Simulation summary

compound & symmetry & system & experiment & method & result \\
\hline
InNi7P2 & #139 & - & - & r2SCAN & G 73.3 GPa; E 195 GPa; transverse contraction ratio 0.33; volumetric mass density 8.12 g cm⁻³; B 190 GPa; universal anisotropy 0.05 \\
AgRb5O2Te & #123 & - & - & PBEsol & ε(0) 8.1 \\
Ca2Mg5Si8O22F2 & C2/m & - & - & r2SCAN & average net Bader charge per Ca atom 1.64 e; average net Bader charge per Mg atom 1.77 e; average net Bader charge per Si atom 3.33 e; average net Bader charge per O atom -1.68 e; average net Bader charge per F atom -0.91 e \\
Na4Be(NH2)6 & Fdd2 & - & - & r2SCAN & effective mass of holes in the a direction 3.9 m_e; hole mass along the b-axis 11 m_e; hole mass parallel to the c-axis 42 m_e \\
tristrontium dinitride & #12 & - & - & r²SCAN shifted to the HSE06 gap & calculated absorption onset energy minus bandgap 0.71 eV; optical absorption edge at 10 μm⁻¹ (direct transitions only) 2.61 eV; α_direct at λ = 589 nm 0.11 per μm; photovoltaic efficiency limit of a 0.5 μm film from direct optical transitions 11.5 % \\
CuAu-ordered CuAlSe2 & P-4m2 & - & - & r²SCAN+rVV10 & energy separation between the two highest valence bands 0.00 eV \\
In2Ga3NAs4 & R3m & +3% biaxial strain in the (0001) plane & - & PBEsol & lowest q = 0 optical phonon frequency ν_opt (minus sign if imaginary) 35.17 cm-1 \\
InCdAgS3 & #8 & at a temperature of 300 K & - & r²SCAN+rVV10 & force from third-order IFCs as % of that from second-order IFCs at classical thermal displacements 23; four-phonon share of heat-carrying phonon scattering in per cent 42; tunnelling contribution as a percentage of thermal conductivity 9 \\
RuTeSe & #198 & - & - & QSGW & calculated E_gap 1.15 eV \\
VCoGe & Pnma & - & - & r2SCAN & absolute value of the nuclear quadrupole coupling constant of cobalt 11.4 MHz; highest Co NQR frequency 2.19 MHz; main component Vzz of the EFG tensor at Ge 3.70 ×10²¹ V/m²; Ge quadrupolar asymmetry parameter ηQ 0.98; absolute value of the nuclear quadrupole coupling constant of germanium 17.6 MHz; highest Ge NQR frequency 2.69 MHz \\
(100) VRhTe2 surface & #11 & - & - & r²SCAN+rVV10 & surface energy per unit area 0.84 J m⁻² \\
lithium cerium tetraphosphate & #15 & - & - & r²SCAN+U & energy above the convex hull 0.0 meV per atom; volumetric mass density 3.30 g cm⁻³ \\
(001) La6SiSe3S2 surface & #12 & S-terminated, with La, Se and La beneath & - & r²SCAN+rVV10 & electron work function 3.25 eV \\
InScO3 & #206 & random substitutional alloy & - & HSE06 & calculated Eg (with SOC) 4.25 eV \\
manganese(II) metasilicate & #88 & - & MnSiO3 (P-1): volume = 11.50 Å³/atom (diffraction) & r²SCAN+U & atomic volume 10.1 Å3/atom \\
Nb3TeI4Cl3 & P3m1 & - & - & r²SCAN+rVV10 & first-order pressure coefficient of the electronic gap 0.4 meV/GPa; calculated volume deformation potential of the band gap aV -0.01 eV; calculated slope of the minimum direct gap vs. ln(V/V0) 0.00 eV; B 20.5 GPa \\